First-principles data

* VPt3 [Pm-3m]: DFT-r2SCAN energy above hull (E_hull) 0.0 meV/atom, cohesive energy 5.95 eV per atom, density of states at the Fermi energy 0.95 per eV per atom, γ_bare 8.96 mJ/(mol K²), crystallographic density Dx 17.83 g/cc, formation energy E_f calculated with spin–orbit coupling (SOC) -0.509 eV per atom; vs observed: VPt3 (I4/mmm): formation enthalpy -110 kJ/mol, or -0.284 eV/atom (direct synthesis calorimetry at 1473 K)
* intermetallic Ca₂Pd₃In [R3̄m]: DFT-r2SCAN energy above hull (E_hull) 0.0 meV/atom, cohesive energy 3.90 eV per atom, density of states at the Fermi energy 0.45 per eV per atom, γ_bare 6.42 mJ/(mol K²), crystallographic density Dx 7.03 g/cc
* intermetallic SrZnGa₂Al [I4̄m2]: DFT-r2SCAN energy above hull (E_hull) 0.0 meV/atom, cohesive energy 2.95 eV per atom, density of states at the Fermi energy 0.23 per eV per atom, γ_bare 2.75 mJ/(mol K²), crystallographic density Dx 5.20 g/cc
* Ca6Fe2Sn7 [C2/m]: DFT-r2SCAN energy above hull (E_hull) 98 meV/atom, cohesive energy 3.49 eV per atom, density of states at the Fermi energy 0.31 per eV per atom, γ_bare 10.8 mJ/(mol K²), crystallographic density Dx 4.83 g/cc, formation energy E_f calculated with spin–orbit coupling (SOC) -0.513 eV per atom
* yttrium tantalum silicide (YTaSi) [I4/mmm]: DFT-r2SCAN energy above hull (E_hull) 40 meV/atom, cohesive energy 6.22 eV per atom, density of states at the Fermi energy 0.57 per eV per atom, γ_bare 4.05 mJ/(mol K²), crystallographic density Dx 7.97 g/cc, formation energy E_f calculated with spin–orbit coupling (SOC) -0.641 eV per atom
* La2Ni4IrSb3 [P-4m2]: DFT-r2SCAN energy above hull (E_hull) 76 meV/atom, cohesive energy 4.74 eV per atom, density of states at the Fermi energy 0.76 per eV per atom, γ_bare 18.0 mJ/(mol K²), crystallographic density Dx 9.20 g/cc, formation energy E_f calculated with spin–orbit coupling (SOC) -0.613 eV per atom
* PdTi2Se4 [C2/m]: DFT-r2SCAN energy above hull (E_hull) 28 meV/atom, cohesive energy 4.47 eV per atom, density of states at the Fermi energy 0.29 per eV per atom, γ_bare 4.83 mJ/(mol K²), crystallographic density Dx 6.13 g/cc
* calcium magnesium copper arsenide (Ca₂MgCu₃As₄) [P4̄m2]: DFT-r2SCAN energy above hull (E_hull) 58 meV/atom, cohesive energy 3.57 eV per atom, density of states at the Fermi energy 0.13 per eV per atom, γ_bare 3.1 mJ/(mol K²), crystallographic density Dx 5.29 g/cc
* CeAuZn [Pnma]: DFT-r2SCAN energy above hull (E_hull) 0.0 meV/atom, cohesive energy 3.64 eV per atom, density of states at the Fermi energy 0.58 per eV per atom, γ_bare 4.08 mJ/(mol K²), crystallographic density Dx 10.15 g/cc, formation energy E_f calculated with spin–orbit coupling (SOC) -0.705 eV per atom
* Mg2Ag3Ge [P63/mmc]: DFT-r2SCAN energy above hull (E_hull) 99 meV/atom, cohesive energy 2.73 eV per atom, density of states at the Fermi energy 0.23 per eV per atom, γ_bare 3.24 mJ/(mol K²), crystallographic density Dx 6.64 g/cc
* intermetallic SrCa₃Cu₂ [C2/m]: DFT-r2SCAN energy above hull (E_hull) 16 meV/atom, cohesive energy 2.70 eV per atom, density of states at the Fermi energy 0.74 per eV per atom, γ_bare 10.50 mJ/(mol K²), crystallographic density Dx 2.87 g/cc
* intermetallic Sr₂Cu₃Al₆ [P6̄2m]: DFT-r2SCAN energy above hull (E_hull) 94 meV/atom, cohesive energy 3.59 eV per atom, density of states at the Fermi energy 0.34 per eV per atom, γ_bare 8.8 mJ/(mol K²), crystallographic density Dx 4.01 g/cc
* zirconium zinc silicide (Zr₂ZnSi) [Amm2]: DFT-r2SCAN energy above hull (E_hull) 41 meV/atom, cohesive energy 5.06 eV per atom, density of states at the Fermi energy 0.56 per eV per atom, γ_bare 5.28 mJ/(mol K²), crystallographic density Dx 6.23 g/cc
* SnAsSe3 [P63mc]: r2SCAN+rVV10 energy above hull (E_hull) 81 meV/atom, cohesive energy 3.16 eV per atom, density of states at the Fermi energy 0.51 per eV per atom, γ_bare 6.00 mJ/(mol K²), crystallographic density Dx 5.84 g/cc, formation energy E_f calculated with spin–orbit coupling (SOC) -0.227 eV per atom
* intermetallic CaPt₂Zn₃ [P6/mmm]: DFT-r2SCAN energy above hull (E_hull) 24 meV/atom, cohesive energy 3.68 eV per atom, density of states at the Fermi energy 0.33 per eV per atom, γ_bare 4.68 mJ/(mol K²), crystallographic density Dx 9.99 g/cc, formation energy E_f calculated with spin–orbit coupling (SOC) -0.682 eV per atom
* barium copper phosphide (BaCuP) [P6₃/mmc]: DFT-r2SCAN energy above hull (E_hull) 0.0 meV/atom, cohesive energy 3.99 eV per atom, density of states at the Fermi energy 0.08 per eV per atom, γ_bare 0.54 mJ/(mol K²), crystallographic density Dx 5.51 g/cc
* intermetallic La₅NiIn₂ [Pbam]: DFT-r2SCAN energy above hull (E_hull) 38 meV/atom, cohesive energy 4.05 eV per atom, density of states at the Fermi energy 1.01 per eV per atom, γ_bare 19.04 mJ/(mol K²), crystallographic density Dx 6.47 g/cc
* Y2Rh3Zn [P63/mmc]: DFT-r2SCAN energy above hull (E_hull) 21 meV/atom, cohesive energy 5.09 eV per atom, density of states at the Fermi energy 0.79 per eV per atom, γ_bare 11.16 mJ/(mol K²), crystallographic density Dx 8.65 g/cc
* La2Pd6As3 [P-62m]: DFT-r2SCAN energy above hull (E_hull) 10 meV/atom, cohesive energy 4.65 eV per atom, density of states at the Fermi energy 0.33 per eV per atom, γ_bare 8.6 mJ/(mol K²), crystallographic density Dx 8.91 g/cc
* hafnium titanium arsenide (HfTiAs₂) [P3̄m1]: DFT-r2SCAN energy above hull (E_hull) 4 meV/atom, cohesive energy 5.30 eV per atom, density of states at the Fermi energy 0.38 per eV per atom, γ_bare 3.56 mJ/(mol K²), crystallographic density Dx 8.42 g/cc, formation energy E_f calculated with spin–orbit coupling (SOC) -1.102 eV per atom
* scandium chromium gallium carbide (Sc₂CrGaC) [P4/mmm]: DFT-r2SCAN energy above hull (E_hull) 45 meV/atom, cohesive energy 4.95 eV per atom, density of states at the Fermi energy 0.44 per eV per atom, γ_bare 5.20 mJ/(mol K²), crystallographic density Dx 4.65 g/cc
* neodymium palladium antimonide (Nd₃Pd₆Sb₅) [Pmmn]: DFT-r2SCAN (remark: 4f levels left out) energy above hull (E_hull) 0.0 meV/atom, density of states at the Fermi energy 0.42 per eV per atom, γ_bare 13.7 mJ/(mol K²), crystallographic density Dx 9.14 g/cc, formation energy E_f calculated with spin–orbit coupling (SOC) -0.946 eV per atom
* intermetallic Ca₄GaAl₃ [Pmm2]: DFT-r2SCAN energy above hull (E_hull) 36 meV/atom, cohesive energy 3.07 eV per atom, density of states at the Fermi energy 0.44 per eV per atom, γ_bare 8.32 mJ/(mol K²), crystallographic density Dx 2.38 g/cc
* Ti4Pd5Zn [P4/mmm]: DFT-r2SCAN energy above hull (E_hull) 27 meV/atom, cohesive energy 4.64 eV per atom, density of states at the Fermi energy 0.70 per eV per atom, γ_bare 16.4 mJ/(mol K²), crystallographic density Dx 8.65 g/cc